| Formula | Space group | Case | Functional | Remark | Result | observed |
|---|---|---|---|---|---|---|
| 87R-SiC | R3m, no. 160 | - | r2SCAN | - | energy above the convex hull 0.0 meV atom⁻¹; cohesive energy 6.44 eV per atom; theoretical density 3.22 g/cm^3 | SiC (6H + 15R): density = 3.22 g/cm³ (ceramic, hot-pressed, Archimedes water immersion); SiC (phase not stated): cohesive energy = 1230 kJ/mol (298 K, enthalpy of atomization at 25 C) |
| trigonal strontium zinc antimonide (SrZn<sub>2</sub>Sb<sub>2</sub>) | P-3m1, no. 164 | - | r2SCAN+rVV10, at 300 K with vibrations | - | V(300 K) from r2SCAN with phonon contributions 27.14 A^3/atom | volume = 27.06 Å³/atom (diffraction) |
| Rb2U3O8(IO3)4 | P-1 | - | r2SCAN | - | calculated smallest direct band-gap energy E<sub>g</sub>,dir 2.36 eV; calculated SOC-corrected band gap 1.92 eV | - |
| hexagonal Zr<sub>4</sub>AlC<sub>2</sub>S | P-6m2, no. 187 | - | r2SCAN | - | Drude plasma frequency in the a direction 3.4 eV; plasma energy along the c axis 1.8 eV | - |
| Ag2Zn2GeSiTe6 | P21 | - | r2SCAN | - | ΔH<sub>f</sub> -0.22 eV per atom | - |
| orthorhombic ordered K<sub>0.5</sub>Li<sub>0.5</sub>YSe<sub>2</sub> | Cmcm, no. 63 | - | r2SCAN+rVV10 | - | energy above the convex hull 26 meV atom⁻¹; cohesive energy 4.74 eV per atom; theoretical density 4.34 g/cm^3 | - |
| monoclinic GeTa<sub>2</sub>O<sub>6</sub> | Cc, no. 9 | H at an interstitial site (H<sub>i</sub>) | HSE06 | - | (-1/+1) transition level above the valence band 2.72 eV; (-1/+1) transition level below the conduction band 0.58 eV | - |
| orthorhombic SrScSn intermetallic | Pnma, no. 62 | - | r2SCAN | - | nearest-neighbour bond length d(Sc–Sn) 3.03 Å; nearest-neighbour bond length d(Sr–Sn) 3.45 Å | - |
| rhombohedral ordered Cd<sub>0.6</sub>Zn<sub>0.4</sub>S<sub>0.8</sub>Se<sub>0.2</sub> | R3m, no. 160 | uniaxial [11-20] strain of -1.5% | HSE06 | - | lowest Γ-point phonon frequency excluding acoustic modes (imaginary reported as negative) 28.67 1/cm | - |
| orthorhombic Al<sub>6</sub>PAs<sub>5</sub> | C222, no. 21 | - | PBEsol | - | bulk modulus K 75 GPa | - |
| tetragonal MgZr<sub>2</sub>Sn intermetallic | P4/mmm, no. 123 | - | r2SCAN | - | electric field gradient V<sub>zz</sub> at Mg -2.33 ×10²¹ V/m²; quadrupole asymmetry parameter for magnesium 0.00; absolute value of eQV_zz/h at the magnesium nucleus 11.2 MHz; highest-frequency Mg NQR line 3.36 MHz; electric field gradient V<sub>zz</sub> at Zr -5.18 ×10²¹ V/m²; quadrupole asymmetry parameter for zirconium 0.90 | - |
| triclinic potassium vanadium fluoride (KV<sub>15</sub>F<sub>48</sub>) | P-1, no. 2 | - | r2SCAN+U | - | ΔH<sub>f</sub> -3.15 eV per atom | - |
| fcc Pt (111)/cubic LaTe (100) interface | - | - | r2SCAN+rVV10 | - | work of separation 2.94 J/m^2; minimum distance across the interface d<sub>min</sub> 2.64 Å; junction contact potential 2.96 eV | - |
| orthorhombic yttrium magnesium gallium sulfide (YMgGaS<sub>4</sub>) | Imma, no. 74 | - | r2SCAN | - | m*<sub>DOS</sub> (electrons) 0.23 m_e; effective density of states in the conduction band at room temperature 2.8e+18 cm⁻³; energy separation between the two lowest conduction bands 1.28 eV; hole eff. mass 1.1 m_e; density of states effective mass of holes 1.8 m_e; N<sub>V</sub> (300 K) 6.3e+19 cm⁻³ | - |
| GeS | R3m | - | r2SCAN+D4 | - | ΔH<sub>f</sub> -0.21 eV per atom | GeS (Pnma): formation enthalpy = -69 kJ/mol, or -0.358 eV/atom (298 K) |
| perovskite LaLuO<sub>3</sub> | - | neutral vacancy on the O sublattice (VO), 8d site (0.2, 0.56, 0.69), O-rich conditions | r2SCAN | - | energy of formation 6.89 eV | - |
| Ba3TiNb2O9 | P-3m1 | - | r2SCAN+U | - | vibrational free energy at 50 K 56 meV atom⁻¹; vibrational free energy at 100 K 54 meV atom⁻¹; vibrational free energy at 200 K 44 meV atom⁻¹; vibrational free energy at 298 K 25 meV atom⁻¹; vibrational free energy at 600 K -70 meV atom⁻¹; vibrational free energy at 1000 K -253 meV atom⁻¹ | - |
| I-42m Cu2HgSiTe4(001) on P63/mmc MoTe2(0001) | - | - | r2SCAN+rVV10 with HSE06 band edges | - | barrier height for holes going from Cu<sub>2</sub>HgSiTe<sub>4</sub> to MoTe<sub>2</sub> 0.716 eV; barrier height for electrons going from MoTe<sub>2</sub> to Cu<sub>2</sub>HgSiTe<sub>4</sub> 0.201 eV | - |
| Fe7Co2 | P-3m1 | (0001) surface, 21.8 Å film | LDA | doubtful: it includes the strain energy of another functional's geometry | surface formation energy 3.37 J/m^2 | - |
| Hf3Sb | I-4 | 121Sb Mössbauer spectrum | r2SCAN | - | isomeric shift of Sb referred to InSb 2.43 mm/s; Sb quadrupole coupling constant -2.78 mm/s; electric field gradient V<sub>zz</sub> at Sb 6.33 ×10²¹ V/m²; quadrupole asymmetry parameter for antimony 0.14 | - |
| Tl2LaYS4 | P2/m | - | r2SCAN+rVV10 | - | electric field gradient V<sub>zz</sub> at La 5.94 ×10²¹ V/m²; quadrupole asymmetry parameter for lanthanum 0.47; absolute value of eQV_zz/h at the lanthanum nucleus 29.6 MHz; highest-frequency La NQR line 6.20 MHz; electric field gradient V<sub>zz</sub> at Y 2.22 ×10²¹ V/m²; quadrupole asymmetry parameter for yttrium 0.04 | - |
| InAlBP3 | Pmn21 | - | PBEsol | - | lowest Γ-point phonon frequency excluding acoustic modes (imaginary reported as negative) 57.51 1/cm; mean phonon thermal conductivity κ<sub>ph</sub> at a temperature of 300 K 17.02 W/(m K); isotopically pure lattice thermal conductivity κ<sub>pure</sub> at room temperature, averaged over x, y and z 17.11 W/(m K) | - |
| orthorhombic calcium yttrium copper sulfide (CaYCuS<sub>3</sub>) | Cmcm, no. 63 | n-type conduction | HSE06 + SOC | - | thermopower at 600 K for a doping level of 1e+18 cm⁻³ -547 μV/K; thermopower at 600 K for a doping level of 1e+19 cm⁻³ -350 μV/K; thermopower at 600 K for a doping level of 1e+20 cm⁻³ -165 μV/K; thermopower at 600 K for a doping level of 1e+21 cm⁻³ -47 μV/K | - |
| CsLaGeSe4 | P21 | - | r2SCAN+rVV10 | - | average volume of cesium atoms by Bader partitioning 39.1 Å^3; average volume of lanthanum atoms by Bader partitioning 22.2 Å^3; average volume of germanium atoms by Bader partitioning 14.7 Å^3; average volume of selenium atoms by Bader partitioning 36.8 Å^3 | - |